Computed values

Q: What does r2SCAN give for Zr2N2Te (space group P63/mmc) (+2% biaxial strain in the (0001) plane)?
A: The lattice constant a is 3.779 Å, the lattice constant c is 13.87 Å, the density is 6.543 g/cm³, the mean distance to the nearest neighbour is 2.323 Å, the shortest distance from N to its first shell of neighbours is 2.127 Å and the longest distance from N to its first shell of neighbours is 2.216 Å.

Q: What does r2SCAN give for cubic Ru2SnZr (space group No. 225)?
A: The lattice constant a is 6.439 Å, the density is 10.25 g/cm³ and the mean distance to the nearest neighbour is 2.788 Å.

Q: What does HSE06 give for AlB2-type TiB2 (space group P6/mmm)?
A: The lattice constant a is 3.018 Å and the lattice constant c is 3.186 Å.
In experiments on it, a = 3.03, c = 3.23 Å.

Q: What does r2SCAN give for tetragonal CuTaTi (space group No. 129) (pressure: 3 GPa)?
A: The lattice constant a is 3.189 Å, the lattice constant c is 8.961 Å, the density is 10.65 g/cm³, the mean distance to the nearest neighbour is 2.667 Å, the shortest distance from Cu to its first shell of neighbours is 2.579 Å and the longest distance from Cu to its first shell of neighbours is 2.646 Å.